Computed values

Calculations on chalcopyrite ZnSnP2 with r2SCAN+rVV10 yield an E_form of -0.3 eV/atom. Measurements on it find a formation enthalpy of -86.6 kJ/mol. Calculations on BaMoO3(SeO3) [P21/c] with r2SCAN meta-GGA yield an average electron effective mass of 3.40 mₑ. Calculations on monoclinic PuMoF6 (plutonium molybdenum fluoride) [C2/m, no. 12] with r2SCAN+U yield a site-resolved magnetic moment (Pu) of 4.50 μ_B and a site-resolved magnetic moment (Mo) of 1.71 μ_B. Calculations on orthorhombic Li2O2 (lithium oxide) [Cmce, no. 64] with r2SCAN meta-GGA yield a b-axis hole mass m_h,b of 1.2 mₑ, a m_h* along c of 2.6 mₑ and an a-axis hole mass m_h,a of 5.2 mₑ. Calculations on hexagonal Zr5Sb3O [P63/mcm, no. 193] with r2SCAN meta-GGA yield a bare Drude plasma energy of 2.44 eV, a lowest bare plasma energy over all polarisations of 1.81 eV, a lowest plasmon energy of 17.21 eV, a plasmonic FOM (−Re ε/Im ε) at 633 nm of 0.23, a solar absorptivity of the opaque material of 43 % and a luminous transmittance of a 10 nm thick film of 30 %. Calculations on the (100) surface of monoclinic LaEr3S6 (lanthanum erbium sulfide) [P21/m, no. 11] (S termination above Er, S and S, from the bulk band edges) with HSE06 hybrid DFT (remark: 4f levels left out) yield a surface ionisation energy of 5.7 eV. With r2SCAN+U+rVV10, we obtain for triclinic TlMnFeCl5 (thallium manganese iron chloride) [P-1, no. 2] a distance to the convex hull of 42 meV per atom, a mass density of 4.10 g/cc and a DFT+SOC formation energy of -1.315 eV/atom. With r2SCAN meta-GGA, we obtain for monoclinic Ba2EuPoO6 [C2/m, no. 12] an average volume per atom of 17 Å^3/atom. With r2SCAN+rVV10, we obtain for Na(110) on RuB2(110) (ruthenium diboride structure) a work of separation (WoS) of 1.81 J/m², a work of adhesion (limited to the metal's work of cohesion) of 0.53 J/m², a Young's contact angle of 0 degrees and an interface distance d_int of 2.05 Å. With r2SCAN meta-GGA, we obtain for Sc2PdAu [P4/mmm] a computed band gap with SOC of 0.00 eV. Calculations on P-3m1 Ag2F(01-11) on Pbca ZnSb(001) with r2SCAN+rVV10 (remark: this method failed a lab check: work of separation) yield a work of interfacial separation of 1.09 J/m². Calculations on orthorhombic intermetallic VRh5 [Cmmm, no. 65] with r2SCAN meta-GGA yield an E_form of -0.3 eV/atom. With r2SCAN meta-GGA, we obtain for BiNb2O6 [Pmc21] (remark: the magnetic order is undecided) a magnetization M of 0.1 μ_B/atom. Calculations on trigonal Ca6SO2I6 [P-31m, no. 162] with vdW-DF-cx yield a bulk modulus K of 30 GPa. Calculations on monoclinic C12H8O2S [C2/c, no. 15] with HSE06+D3 yield an average volume per atom of 10 Å^3/atom. When C12H8O2S (C2/c) is measured, the volume is 10.61 Å³/atom (173 K, diffraction). Calculations on SrPd5Ga2 [Immm] (-1.2% biaxial strain in the (100) plane) with DFT (PBEsol) yield an average volume per atom of 17 Å^3/atom. With r2SCAN+rVV10, we obtain for monoclinic AuGaTe (gold gallium telluride) [P21/c, no. 14] a distance to the convex hull of 34 meV per atom, a cohesive energy (E_coh) of 3.36 eV/atom, a mass density of 8.74 g/cc and a DFT+SOC formation energy of -0.241 eV/atom. With r2SCAN meta-GGA, we obtain for the (10-2) surface of ZnBeS2 [Cm] a surface energy per unit area of 0.6 J/m². With r2SCAN+U shifted to the HSE06 gap, we obtain for tetragonal AcMnO4 (actinium manganese oxide) [I41/amd, no. 141] a direct-transition absorption onset at α = 1 × 10⁴ cm⁻¹ of 3.13 eV, a computed offset of the absorption onset above the band gap of 0.10 eV, a direct-transition absorption onset at α = 10 × 10⁴ cm⁻¹ of 3.13 eV, an optical absorption coefficient for vertical transitions at a wavelength of 589 nm of 0.00 per μm and an ideal solar cell efficiency for a 0.5 μm thick absorber with direct absorption only of 3.0 %. With DFT (PBEsol), we obtain for Ti5In4Al [P4/mmm] a magnetization M of 0.0 μ_B/atom. Calculations on Ba4SrSn5O15 [R-3m] with r2SCAN meta-GGA yield a mean net atomic charge of Ba from Bader analysis of 1.58 e, a mean net atomic charge of Sr from Bader analysis of 1.65 e, a mean net atomic charge of Sn from Bader analysis of 2.60 e and a mean net atomic charge of O from Bader analysis of -1.40 e. With HSE06 hybrid DFT, we obtain for P on the Ge site paired with Si on the Ge site in alpha-quartz GeO2 a pair binding energy for P_Ge (q = +1) + Si_Ge (q = 0) → (P_Ge-Si_Ge) (q = +1) (isolated defects minus complex) of -0.05 eV. Calculations on rhombohedral MgSc2SiS6 [R-3, no. 148] with r2SCAN meta-GGA yield a Debye temperature from elastic constants of 437.9 K. Calculations on the (211) surface of tetragonal HfZr4Ge3 (hafnium zirconium germanide) [I4/mcm, no. 140] with r2SCAN meta-GGA yield a surface energy per unit area of 1.9 J/m².